Crystal & Space group & Case & Theory & Result & lab value \\
\hline
Ba3TeS2 & P-3m1 & (10-10) surface, ending in Ba (out of BaS) over S (out of BaS) and BaTe & r2SCAN+rVV10 & Δz of surface Ba (positive away from the slab center) -0.34 Å & - \\
Zr8Sn & I4/mmm & - & DFT-r2SCAN & real part of the relative permittivity at 633 nm -3.7; ε″(633 nm) 20 & - \\
C26H24N6O4 & P-1 & - & r2SCAN+rVV10 & E_f -0.1 eV atom⁻¹ & - \\
magnesium iridium zinc boride (Mg2Ir5ZnB2) & P4/mbm & - & DFT-r2SCAN & ρλ along the worst axis 20.8 ×10⁻¹⁶ Ω m² & - \\
IrGa2 intermetallic & Fm-3m & - & DFT-PBEsol & V/N 17 Å³/atom & IrGa2 (Cmcm): volume = 15.32 Å³/atom (diffraction) \\
Ag2Sb3S6 & C2/m & - & DFT-r2SCAN & reflectance at 450 nm 46 %; reflectance at 550 nm 43 %; reflectance at 633 nm 39 %; reflectance at 650 nm 38 % & - \\
Cu2AuZn intermetallic & Pmm2 & - & DFT-r2SCAN & Cu 3d PDOS at E_F (states/eV/Cu atom) 0.090; Au 5d PDOS at E_F (states/eV/Au atom) 0.083; Zn 3d PDOS at E_F (states/eV/Zn atom) 0.006 & - \\
La3Sc2Ga4 intermetallic & C2/m & - & DFT-r2SCAN & incompressibility 56 GPa & - \\
V3OF11 & P1 & - & r2SCAN+U+rVV10 & volumetric mass density 3.45 g cm⁻³ & - \\
nickel rhodium fluoride (NiRh2F12) & P-1 & - & DFT-HSE06 & high-frequency dielectric constant 3.22; refractive index 1.79; linear birefringence 0.034; sub-gap reflectivity R 0.081; electronic polarizability 18.4 Å³ per formula unit & - \\
Hf3ZrO8 & P1 & - & DFT-r2SCAN & α_V/3 at 200 K 5.4 ppm/K; α_V/3 at 300 K 6.8 ppm/K; α_V/3 at 400 K 7.5 ppm/K; α_V/3 at 500 K 7.9 ppm/K; α_V/3 at 700 K 8.2 ppm/K; α_V/3 at 1000 K 8.4 ppm/K & - \\
Cmcm CaAg(001) on Pm-3m BaNbO3(100) & - & - & r2SCAN+rVV10 & W_sep 1.68 J/m²; smallest cross-interface atomic separation 2.38 Å; work function of CaAg minus that of BaNbO3 0.657 eV & - \\
CaGe2P2 & R-3m & Sn substituting for Ge, 1 in 14 & rVV10 & mean density of states in a window of roughly ±0.4 eV centred on E_F 0.107 states/eV per atom & - \\
ordered MgSn0.5Ge0.5N2 & Pmn2_1 & H_i defect & DFT-HSE06 & (+/0) charge transition level above the VBM 2.70 eV; (+/0) charge transition level below the CBM 0.03 eV & - \\
chromium rhodium oxide (CrRhO3) & R3c & - & r2SCAN+U & net magnetic moment μ 0.6 μB per atom & - \\
lithium silver fluoride (Li2AgF4) & C2/c & (11-1) facet & DFT-r2SCAN & surface energy σ 0.4 J/m² & - \\